Formula; Space group; Case; Functional; Remark; Result; measured
6H-SiC; P63mc; -; PET-OMAD-S (machine-learned potential); -; "κ_l,avg (300 K) 356.3 W/(m·K); κ_L perpendicular to c at 300 K 400.7 W/(m·K); lattice thermal conductivity κ_L along c at 300 K 267.5 W/(m·K); isotopically pure lattice thermal conductivity κ_pure at 300 K, averaged over x, y and z 401.2 W/(m·K)"; thermal conductivity 4.9 W/(cm K) (6H, 298 K), thermal conductivity 490 W/(m K) (6H, single crystal, in the basal plane, 300 K, high purity), thermal conductivity 273 W/(m K) (6H, single crystal, along c, 300 K, semi-insulating)
zincblende boron phosphide; -; -; PET-OMat-S (machine-learned potential); -; "κ_l,avg (300 K) 409.3 W/(m·K); isotopically pure lattice thermal conductivity κ_pure at 300 K, averaged over x, y and z 456.7 W/(m·K)"; thermal conductivity 500 W/(m K) (cubic, 298 K)
sulvanite copper niobium selenide; P-43m; -; PET-OMAD-S (machine-learned potential); -; "κ_l,avg (300 K) 5.163 W/(m·K); isotopically pure lattice thermal conductivity κ_pure at 300 K, averaged over x, y and z 5.232 W/(m·K)"; -
zincblende indium phosphide; F-43m; at 6 GPa; DFT-PBEsol; -; "κ_l,avg (300 K) 44.67 W/(m·K); isotopically pure lattice thermal conductivity κ_pure at 300 K, averaged over x, y and z 45.13 W/(m·K)"; InP (zincblende, F-43m) at ambient pressure: thermal conductivity 70 W/(m K) (298 K)
O3-sodium cobalt oxide; -; -; PET-OMat-S (machine-learned potential); -; "κ_l,avg (300 K) 26.17 W/(m·K); κ_L perpendicular to c at 300 K 34.15 W/(m·K); lattice thermal conductivity κ_L along c at 300 K 10.22 W/(m·K); isotopically pure lattice thermal conductivity κ_pure at 300 K, averaged over x, y and z 26.20 W/(m·K)"; thermal conductivity 37 W/(m K) (in the basal plane, 300 K)
double perovskite Ba2MgWO6; Fm-3m; -; PET-OMAD-S+D3(BJ) (machine-learned potential); -; "κ_l,avg (300 K) 7.486 W/(m·K); isotopically pure lattice thermal conductivity κ_pure at 300 K, averaged over x, y and z 7.591 W/(m·K)"; -
B3 aluminum phosphide; -; -; PET-OMat-S (machine-learned potential); -; "κ_l,avg (300 K) 89.62 W/(m·K); isotopically pure lattice thermal conductivity κ_pure at 300 K, averaged over x, y and z 89.62 W/(m·K)"; thermal conductivity 0.9 W/(cm K) (zincblende)
beryllium telluride; F-43m; -; DFT-PBEsol; -; "κ_l,avg (300 K) 85.29 W/(m·K); isotopically pure lattice thermal conductivity κ_pure at 300 K, averaged over x, y and z 174.6 W/(m·K)"; -
sodium niobium sulfide (NaNbS2); P63/mmc; -; PET-MAD-S 1.6 (machine-learned potential); -; "κ_l,avg (300 K) 14.10 W/(m·K); κ_L perpendicular to c at 300 K 18.76 W/(m·K); lattice thermal conductivity κ_L along c at 300 K 4.787 W/(m·K); isotopically pure lattice thermal conductivity κ_pure at 300 K, averaged over x, y and z 14.17 W/(m·K)"; -
potassium beryllium antimonide (K4BeSb2); R-3m; -; PET-OMat-S (machine-learned potential); doubtful; "κ_l,avg (300 K) 0.783 W/(m·K); κ_L perpendicular to c at 300 K 0.792 W/(m·K); lattice thermal conductivity κ_L along c at 300 K 0.767 W/(m·K); isotopically pure lattice thermal conductivity κ_pure at 300 K, averaged over x, y and z 0.784 W/(m·K)"; -
InAl2Sb3; I-4m2; -; PET-OMAD-S (machine-learned potential); -; "κ_l,avg (300 K) 12.75 W/(m·K); κ_L perpendicular to c at 300 K 14.29 W/(m·K); isotopically pure lattice thermal conductivity κ_pure at 300 K, averaged over x, y and z 12.85 W/(m·K)"; -
layered LiCoO2; R-3m; at 3 GPa; PET-MAD-S 1.6 (machine-learned potential); -; "κ_l,avg (300 K) 29.55 W/(m·K); κ_L perpendicular to c at 300 K 39.80 W/(m·K); lattice thermal conductivity κ_L along c at 300 K 9.053 W/(m·K); isotopically pure lattice thermal conductivity κ_pure at 300 K, averaged over x, y and z 30.12 W/(m·K)"; LiCoO2 (R-3m) at ambient pressure: thermal conductivity 4 W/(m K) (polycrystal, 280 K, steady-state)
B3 zinc oxide; -; +1.5% biaxial strain in the (111) plane; PET-OMAD-S (machine-learned potential); -; "κ_l,avg (300 K) 51.02 W/(m·K); κ_L perpendicular to c at 300 K 53.23 W/(m·K); lattice thermal conductivity κ_L along c at 300 K 46.60 W/(m·K); isotopically pure lattice thermal conductivity κ_pure at 300 K, averaged over x, y and z 55.77 W/(m·K)"; "unstrained ZnO (P63mc): thermal conductivity 54 W/(m K) (single crystal, along c, 300 K); unstrained ZnO (wurtzite, P63mc): thermal conductivity 60 W/(m K) (300 K), thermal conductivity 60 W/(m K) (in the basal plane)"
wurtzite zinc selenide; -; at 1 GPa; PET-OMat-S (machine-learned potential); -; "κ_l,avg (300 K) 14.84 W/(m·K); κ_L perpendicular to c at 300 K 14.59 W/(m·K); lattice thermal conductivity κ_L along c at 300 K 15.33 W/(m·K); isotopically pure lattice thermal conductivity κ_pure at 300 K, averaged over x, y and z 15.54 W/(m·K)"; "ZnSe (F-43m): thermal conductivity 0.2 W/(cm K), or 20 W/(m K) (300 K, n-type, approximate); ZnSe (F-43m) at ambient pressure: thermal conductivity 0.19 W/(cm K) (298 K), thermal conductivity 18 W/(m K) (300 K, CVD material)"
antifluorite Li2S; Fm-3m; -2% uniaxial strain along [111]; PET-OMAD-S (machine-learned potential); -; "κ_l,avg (300 K) 12.59 W/(m·K); κ_L perpendicular to c at 300 K 12.11 W/(m·K); lattice thermal conductivity κ_L along c at 300 K 13.54 W/(m·K); isotopically pure lattice thermal conductivity κ_pure at 300 K, averaged over x, y and z 13.07 W/(m·K)"; -
gallium indium phosphide (GaIn2P3); P3m1; -; PET-MAD-S 1.6 (machine-learned potential); -; "κ_l,avg (300 K) 36.70 W/(m·K); κ_L perpendicular to c at 300 K 37.98 W/(m·K); lattice thermal conductivity κ_L along c at 300 K 34.14 W/(m·K); isotopically pure lattice thermal conductivity κ_pure at 300 K, averaged over x, y and z 37.22 W/(m·K)"; -
cubic cadmium telluride; -; -1% uniaxial strain along [111]; PET-OMat-S+D3(BJ) (machine-learned potential); -; "κ_l,avg (300 K) 4.918 W/(m·K); κ_L perpendicular to c at 300 K 4.926 W/(m·K); lattice thermal conductivity κ_L along c at 300 K 4.901 W/(m·K); isotopically pure lattice thermal conductivity κ_pure at 300 K, averaged over x, y and z 5.023 W/(m·K)"; unstrained CdTe (F-43m): thermal conductivity 6.3 W/(m K), thermal conductivity 7.5 W/(m K) (300 K), thermal conductivity 0.06 W/(cm K) (300 K)
hieratite (potassium hexafluorosilicate); -; at 6 GPa; PET-OMAD-S (machine-learned potential); -; "κ_l,avg (300 K) 2.760 W/(m·K); isotopically pure lattice thermal conductivity κ_pure at 300 K, averaged over x, y and z 2.771 W/(m·K)"; -
antifluorite lithium telluride; Fm-3m; -1.2% uniaxial strain along [111]; PET-OMAD-S+D3(BJ) (machine-learned potential); -; "κ_l,avg (300 K) 10.05 W/(m·K); κ_L perpendicular to c at 300 K 10.13 W/(m·K); lattice thermal conductivity κ_L along c at 300 K 9.905 W/(m·K); isotopically pure lattice thermal conductivity κ_pure at 300 K, averaged over x, y and z 10.84 W/(m·K)"; -
wurtzite aluminum nitride; -; +3% uniaxial strain along [11-20]; PET-OMAD-S (machine-learned potential); -; "κ_l,avg (300 K) 265.0 W/(m·K); κ_L perpendicular to c at 300 K 271.5 W/(m·K); lattice thermal conductivity κ_L along c at 300 K 252.0 W/(m·K); isotopically pure lattice thermal conductivity κ_pure at 300 K, averaged over x, y and z 265.3 W/(m·K)"; "unstrained AlN (P63mc): thermal conductivity 180 W/(m K) (substrate ceramic); unstrained AlN (hexagonal, P63mc): thermal conductivity 285 W/(m K); unstrained AlN (wurtzite, P63mc): thermal conductivity 2.5 W/(cm K) (single crystal, 300 K)"
wurtzite germanium carbide; -; -; PET-OMAD-S+D3(BJ) (machine-learned potential); -; "κ_l,avg (300 K) 255.7 W/(m·K); κ_L perpendicular to c at 300 K 262.2 W/(m·K); lattice thermal conductivity κ_L along c at 300 K 242.9 W/(m·K); isotopically pure lattice thermal conductivity κ_pure at 300 K, averaged over x, y and z 908.3 W/(m·K)"; -
ordered Ge0.5Si0.5C; P-4m2; -; PET-MAD-S 1.6 (machine-learned potential); -; "κ_l,avg (300 K) 213.5 W/(m·K); κ_L perpendicular to c at 300 K 220.8 W/(m·K); lattice thermal conductivity κ_L along c at 300 K 198.9 W/(m·K); isotopically pure lattice thermal conductivity κ_pure at 300 K, averaged over x, y and z 338.2 W/(m·K)"; -
zincblende aluminum arsenide; -; -3.6% uniaxial strain along [110]; PET-OMAD-S (machine-learned potential); -; "κ_l,avg (300 K) 62.97 W/(m·K); isotopically pure lattice thermal conductivity κ_pure at 300 K, averaged over x, y and z 62.97 W/(m·K)"; unstrained AlAs (sphalerite, F-43m): thermal conductivity 84 W/(m K) (300 K)
rutile zinc fluoride; P42/mnm; -; PET-MAD-S 1.6 (machine-learned potential); -; "κ_l,avg (300 K) 7.276 W/(m·K); κ_L perpendicular to c at 300 K 6.484 W/(m·K); lattice thermal conductivity κ_L along c at 300 K 8.861 W/(m·K); isotopically pure lattice thermal conductivity κ_pure at 300 K, averaged over x, y and z 7.352 W/(m·K)"; -